MoAl2 [P6/mmm] / DFT-PBEsol / bulk modulus: 163 GPa
Br1 Cs1 [Pm-3m], on the lattice of CsCl / DFT-r2SCAN / bulk modulus: 30 GPa [experimental value: unstrained Br1 Cs1 (CsCl type, Pm-3m): bulk modulus = 15.5 GPa]
B2 N1 P1 [P3m1] / PET-OMAD-S (machine-learned potential) / bulk modulus: 213 GPa
antiperovskite La3AlN / DFT-r2SCAN / bulk modulus: 69 GPa
antifluorite Na2Se [Fm-3m] / DFT-PBEsol / bulk modulus: 25 GPa
Ga1 Gd1 Pd2 [Pnma] / DFT-r2SCAN / bulk modulus: 115 GPa
Al1 Ga1 N2 [R-3m] / DFT-PBEsol / bulk modulus: 248 GPa
epsilon-TiH2 [I4/mmm] / DFT (LDA) / bulk modulus: 158 GPa [experimental value: bulk modulus = 142 GPa (powder, synchrotron X-ray diffraction to 90 GPa)]
cubic KMgCl3 / DFT-PBEsol / bulk modulus: 35 GPa
CsYTe2 [R-3m] / DFT-PBEsol / bulk modulus: 30 GPa
EuTa4C2N3 [P63mc] / DFT-r2SCAN / bulk modulus: 279 GPa
Mo1 Ta1 Ti1 [I4mm] / SevenNet-0 (machine-learned potential) / bulk modulus: 192 GPa
L12 YPd3 / PET-OMAD-S (machine-learned potential) / bulk modulus: 137 GPa
Mo2 Ta1 [I4/mmm] / DFT-r2SCAN / bulk modulus: 253 GPa
HgTe [F-43m] / DFT-PBEsol / bulk modulus: 42 GPa [experimental value: bulk modulus = 42.3 GPa (zincblende)]
rock-salt LaP [Fm-3m], at 8 GPa / DFT (LDA) / bulk modulus: 112 GPa [experimental value: LaP (Fm-3m) at ambient pressure: bulk modulus = 67 GPa]
Cu2 Se2 Tl1 [I4/mmm] / PET-OMAD-S (machine-learned potential) / bulk modulus: 44 GPa
hexagonal GaP / DFT-PBEsol / bulk modulus: 84 GPa [experimental value: GaP (cubic, F-43m): bulk modulus = 89 GPa]
B2 YZn [Pm-3m] / PET-OMAD-S (machine-learned potential) / bulk modulus: 59 GPa [experimental value: bulk modulus = 64.2 GPa (single crystal, from single-crystal elastic constants)]
Ba1 Ga1 Sn1 [P3m1] / DFT-r2SCAN / bulk modulus: 40 GPa
Mo3 O8 Si1 [P3m1] / DFT-r2SCAN / bulk modulus: 244 GPa
C1 N1 Ta1 Ti1 [P4/mmm] / DFT (LDA) / bulk modulus: 338 GPa
Hf3Pb2C2 [R-3m], no spin / DFT-r2SCAN / bulk modulus: 85 GPa
rutile GeO2 [P42/mnm], +1.5% biaxial strain in the (001) plane / DFT-PBEsol / bulk modulus: 199 GPa [experimental value: unstrained GeO2 (P42/mnm): bulk modulus = 259 GPa (single crystal, ultrasonics)]
Al1 Ni3 Zn2 [P4/mmm] / DFT-PBE / bulk modulus: 150 GPa
NiAs-type PdSb / PET-OMAD-S (machine-learned potential) / bulk modulus: 112 GPa
Mg3 Pb1 Se4 [Pm-3m] / DFT-PBEsol / bulk modulus: 60 GPa
akimotoite (MgSiO3) [R-3] / DFT-PBEsol / bulk modulus: 202 GPa [experimental value: bulk modulus = 212 GPa (ilmenite, Brillouin scattering)]
Hf1 Mo1 N1 [P3m1] / DFT-r2SCAN / bulk modulus: 237 GPa
rock-salt SrO [Fm-3m] / DFT-PBE / bulk modulus: 85 GPa [experimental value: bulk modulus = 91.2 GPa (adiabatic)]
Ni3 S2 Sc2 [R-3m] / DFT-PBEsol / bulk modulus: 108 GPa
Pd1 Se1 Ta2 [C2/m] / DFT-r2SCAN / bulk modulus: 175 GPa